Crystal, Symmetry, System, Functional, Calculated band gap E_g [eV], expt.
CuZn4PS3, P3m1, -, HSE06, 0.80, -
CuSiO3, Pmma, -, HSE06, 4.57, "CuSiO3 (dehydrated dioptase, R-3): band gap 3.52 eV (powder, 300 K, UV-VIS reflectance)"
rhombohedral CdNaAsTe₃, R3m, -, r²SCAN, 0.62, -
GaAlN2, P3m1, -2% biaxial strain in the (0001) plane, HSE06@PBE, 3.94, -
hexagonal CdPbTe₂, P6₃mc, "nanosheet, 1L nanosheet", HSE06, 0.34, -
ZnO, F-43m, +2.4% biaxial strain in the (001) plane, HSE06@PBE, 2.34, "unstrained ZnO (zinc blende, F-43m): band gap 3.27 eV"
tetragonal CdZnSe₂, P-4m2, -, HSE06@PBE, 1.74, "CdZnSe2 (alloy, F-43m): band gap 2.1 eV (experimental value quoted from Adachi's 2009 compilation)"
cubic GaTl₂CsF₆, F-43m, -, HSE06, 5.19, -
α-cristobalite silica, -, -, PBEsol, 5.64, "SiO2 (quartz, P3121): band gap 9.0 eV (approximate)"
rhombohedral Sn₂HgCaO₆, R3, -, HSE06, 2.80, -
monoclinic BaSrTi₂O₆ (BST50), Cm, [100]–[010] shear strain: +4.5%, HSE03, 3.15, "Ba0.5Sr0.5TiO3 (alloy, Pm-3m): optical gap 3.96 eV (film)"
cubic KF (potassium fluoride), Fm-3m, -, HSE06@PBE, 8.44, band gap 10.8 eV
hexagonal Al₃Na₄Si₃O₁₂Cl, P6₃, -, HSE06, 6.24, -
trigonal La₂S₃ (lanthanum sulfide), P-3m1, -, PBEsol, 2.11, La2S3 (phase not stated): band gap 2.8 eV
tetragonal Al₂GaAs₂Sb, I-4m2, -, r²SCAN, 1.37, -
cubic AlAs (aluminum arsenide), F-43m, in the AlP lattice, r²SCAN, 1.64, "unstrained AlAs (sphalerite, F-43m): band gap 2.23 eV (298 K)"